Simulation summary

| Formula | Space group | System | Theory | Remark | Result | measured |
|---|---|---|---|---|---|---|
| Y3SnSe6 | Cmc2_1, #36 | - | r2SCAN+rVV10 | - | volume 26 Å³/atom | - |
| CaBiF6 | P-3, #147 | - | PBEsol | - | formation energy -2.6 eV/atom | - |
| RbCuSn3 | I4mm | (001) surface | RPBE | on the Cu side of (001), C next to Cu, O to Cu and Sn, at a higher saddle than the lowest, with the bond at 1.38 Å | transition-state energy for splitting CO2 in RPBE 1.72 eV | - |
| Sc6TeSe2S3 | C2/m | - | r2SCAN | - | width of hyperbolic range 0.75 eV; mean interband ε2 from 800 to 2500 nm 19 | - |
| YPdAg2 | I4/mmm, #139 | - | r2SCAN | - | interband ε2 (3 eV) 14; interband ε2 (5 eV) 7.2 | - |
| TiSiN2O | Cc | - | PBEsol | - | elastic Debye temperature 545.8 K | - |
| Ca3SeSi2C | Cmmm, #65 | - | HISS | doubtful: the cell and its end members may not have kept one structure | energy of mixing from Ca3SeC3 and Ca3SeSi3 in the Cmmm structure 35.22 meV/atom | - |
| IrxRh1−xO2 (x = 0.5) | P4_2/mnm, #136 | random alloy | r2SCAN | - | volume 10 Å³/atom | - |
| NaCuO2 | C2/m | (10-1) surface | r2SCAN+U+rVV10 | - | surface energy 0.5 J/m2 | - |
| La2V3Si4 | P21/c | - | r2SCAN | - | field gradient Vzz (La) 15.8 ×10²¹ V/m²; field gradient's asymmetry (La) 0.37; quadrupole coupling size (La) 78.6 MHz; highest NQR line (La) 16.6 MHz | - |
| YSc3Mg3 | P63/m | - | r2SCAN | - | magnetic moment 0.0 μB/atom | - |
| ordered Hg0.5Cd0.5Te | Pbcn, #60 | - | r2SCAN and r2SCAN+rVV10 | - | static dielectric constant 14 | - |
| Ca4Ti3SnSi4O20 | P-1, #2 | - | r2SCAN | - | bulk modulus 132 GPa | - |
| perovskite BaZrS3 | Pnma | on the r2SCAN+rVV10 structure | G0W0@r2SCAN, plus r2SCAN's shift by spin-orbit coupling | - | calculated least direct gap 2.02 eV | band gap = 1.81 eV (distorted perovskite, ceramic, 300 K, photoluminescence) |
| Bi4GeSe7 | P-3m1, #164 | holes | r2SCAN with spin–orbit coupling | The undoped crystal's own electrons and holes change the coefficient by 10 μV/K or more up to 10¹⁸ per cm³ at 300 K, up to 10¹⁹ at 600 K and up to 10²⁰ at 900 K, and the second set's often at heavier doping and lower temperature too. Those values, of which some even have their sign reversed, hang on the gap, and on giving electrons and holes the same relaxation time. r2SCAN usually makes a gap too narrow. HSE06 gives these bands a gap of 0.23 eV | Seebeck coefficient at 900 K (doping 1e+20 per cm³) 231 μV/K; Seebeck coefficient at 900 K (doping 1e+21 per cm³) 121 μV/K | - |
| TaF4 | I4/mmm | -1% biaxial strain in the (001) plane | r2SCAN+rVV10+SOC | - | volume 12 Å³/atom | - |
| TiPt5 | Cmmm, #65 | - | AM05 | - | density of states within about 0.2 eV of the Fermi level 0.823 states/eV per atom | - |
| MnTiIrO6 | Pna21 | - | r2SCAN+U | - | volume 10 Å³/atom | - |
| Zn2In2F7 | C2/m, #12 | - | r2SCAN | - | resistivity times mean free path along worst axis 467 ×10⁻¹⁶ Ω m² | - |
| Rb2LiAlH6 | P-3m1, #164 | - | HSE06 | - | calculated band gap 3.5 eV | - |
| Mg2TiO4 | P4_122, #91 | oxygen vacancy, Wyckoff 8d, x = 0.03, y = 0.26, z = 0.75 | DD-RSH-CAM | further charges may be stable | transition level above valence band (+2/+1) 4.85 eV; transition level below conduction band (+2/+1) 2.26 eV; transition level above valence band (+1/0) 5.17 eV; transition level below conduction band (+1/0) 1.94 eV | - |
| ordered Cs0.5Li0.5AuF4 | Imm2, #44 | - | HSE06 | - | lowest optical phonon at the zone centre (negative if imaginary) -190.6 cm⁻¹ | - |
| Na3Ca3IO8 | R-3m, #166 | - | r2SCAN with spin–orbit coupling | - | valence spin splitting 0.00 meV; valence spin splitting coefficient α 0.00 eV Å; conduction spin splitting 0.00 meV; conduction spin splitting coefficient α 0.00 eV Å | - |
| Ti4Al3 | P6/mmm, #191 | +4.5% shear deformation between [1-100] and [0001] | PBEsol | - | lowest optical phonon at the zone centre (negative if imaginary) 156.5 cm⁻¹ | - |
| AgAl3Sb2Te2 | P-4m2, #115 | - | r2SCAN+rVV10 | - | volume 30 Å³/atom | - |
| La2MgPd3Sn4 | P-4m2, #115 | - | r2SCAN | - | plasma frequency 4.29 eV; rms Fermi velocity 6.39 ×10⁵ m/s; resistivity times mean free path 17.8 ×10⁻¹⁶ Ω m²; lowest plasma frequency 3.18 eV; highest plasma frequency 4.75 eV; resistivity times mean free path along best axis 14.6 ×10⁻¹⁶ Ω m² | - |
| 51R-SiC | - | - | r2SCAN | - | electron mass (in the ab plane) 0.34 m_e; electron mass (along c) 37 m_e | SiC (4H, P63mc): electron mass = 0.33 m_e (along c, M-L direction); SiC (6H, P63mc): electron mass = 0.42 m_e (in the basal plane) |
| Pd4AuSb | C2/m, #12 | - | r2SCAN | - | unscreened plasma energy of free electrons 5.10 eV; least unscreened plasma energy over polarisations 4.59 eV; plasmonic quality −ε1/ε2 at 633 nm 0.50; sunlight absorbed by an opaque piece 36 %; daylight through a 10 nm film 27 %; width of hyperbolic range 0.00 eV | - |
| C7H7BrOS | P2_12_12_1, #19 | - | HSE06 | - | calculated band gap 4.6 eV | - |
| EuSnF7 | P2_1, #4 | - | r2SCAN | - | calculated least direct gap 0.88 eV; calculated band gap with spin-orbit coupling 0.77 eV | - |
| InGa2N3 | Cc, #9 | - | r2SCANh | - | electronic permittivity 5.89; lowest optical vibration at Γ 109 cm⁻¹; highest vibration at Γ, with the longitudinal shift 716 cm⁻¹ | InGa2N3 (alloy, P63mc): electronic permittivity = 5.48 (film, NIR-UV spectroscopic ellipsometry) |
| LaYAs2 | P4/mmm | - | r2SCAN+rVV10 | - | formation energy -1.8 eV/atom | - |